## Fe5Mn5Si2C2 (Cmcm, #63)
r²SCAN results
formation enthalpy: -0.14 eV per atom

## C2H12Br4HgN6 (C2/c, #15)
r²SCAN+rVV10 results
cell volume per atom: 13.3 Å^3/atom
lab value: volume 13.91 Å³/atom (298 K, diffraction)

## Hf5Si3 (I4/mcm, #140)
r²SCAN results
density ρ: 11.15 g/cm^3
decomposition energy ΔEd (compound minus competing phases): 87 meV per atom
cohesion energy: 6.46 eV per atom
DOS(EF): 0.48 per eV per atom
lab value: Hf5Si3 (P63/mcm): density 10.837 g/cm³ (X-ray)

## Ge(100) covered by YGa
r²SCAN results
γ_int: -0.33 J m-2

## CaPdTeO6 (P-31c), at 600 K
r²SCAN results
v_median of heat carriers along the axis of smallest κ: 1.6 km/s
median heat-carrier lifetime in the least thermally conductive direction: 6.8 ps

## Ga3Au2Sc3 (P-62m, #189)
r²SCAN results
occupation n_3d per Sc atom: 1.9
occupied Sc 3d band center relative to the Fermi level: -2.33 eV
occupation n_5d per Au atom: 9.5
occupied Au 5d band center relative to the Fermi level: -5.66 eV
occupation n_4s per Ga atom: 1.3
occupied Ga 4s band center relative to the Fermi level: -6.31 eV

## Pt3IrSb8 (R-3, #148)
r²SCAN results
total DOS at the Fermi energy calculated with SOC: 0.33 per eV per atom

## AuAlBr5 (C2/c)
r²SCAN+rVV10 results
average Bader charge of Au: 0.47 e
average Bader charge of Al: 2.35 e
average Bader charge of Br: -0.56 e